Calculated properties

crystal; space group; case; measured; functional; remark; result
petzite (Ag3AuTe2); -; -; volume = 23.30 Å³/atom (diffraction); PBEsol; -; V/N 22.3 Å³/atom
BaBiO3; Pm-3m; -; -; r²SCAN; -; theoretical energy gap including spin-orbit interaction 0.00 eV
Ta3N5; Cmcm; Ru on Ta's site, site 8f at 0 0.13 0.56; -; r2SCAN with HSE06 band edges; -; "zero-phonon line energy E_ZPL for capture of a hole by the defect with charge -1 1.42 eV; relaxation energy for hole capture in charge state -1 0.44 eV; average phonon energy for hole capture in charge state -1 67 meV; lower-bound estimate of the Huang–Rhys parameter S for hole trapping in charge state -1 6.6; classical energy barrier for hole capture by multiphonon emission at charge -1 0.55 eV; emission peak energy for radiative hole capture in charge state -1 0.98 eV"
Pm-3m TmTl (110) deposited on Pna2_1 MgGeN2 (010); -; -; -; r2SCAN+rVV10 with HSE06 band edges; "this method failed a lab check: a barrier's change between two metals on one substrate; 4f levels left out"; "n-type Schottky barrier 1.97 eV; p-type Schottky barrier 2.20 eV"
C13H10NO2P; C2; -; -; r2SCAN+rVV10; -; "DOS effective mass m_d* of the conduction band 10 m0; effective DOS N_c (T = 300 K) 8.4e+20 cm^-3; energy separation to the next conduction band 0.35 eV; m_h 8.6 m0; density of states effective mass of holes 11 m0; N_v at 300 K 8.7e+20 cm^-3"
K2MnTe2; Ibam; 300 K; -; r2SCAN+rVV10; -; "lattice thermal conductivity 1.0 W m-1 K-1; lattice thermal conductivity κ_l in the absence of isotopic disorder 1.1 W m-1 K-1; κ_lat (grain size 100 nm) 0.75 W m-1 K-1; lattice thermal diffusivity 0.92 mm²/s; isochoric heat capacity Cv 1.14 MJ/(m³ K); heat-capacity-weighted anharmonic phonon linewidth as a percentage of frequency 3.1"
C30H30N6O4; P-1; -; -; r2SCAN+rVV10; -; "DOS effective mass m_d* of the conduction band 7.8 m0; effective DOS N_c (T = 300 K) 5.5e+20 cm^-3; energy separation to the next conduction band 2.26 eV; m_h 5.1 m0; density of states effective mass of holes 4.7 m0; N_v at 300 K 2.6e+20 cm^-3"
TlAuCl3; C2/m; -; -; r2SCAN+rVV10; -; crystallographic density D_x 6.20 g/cm3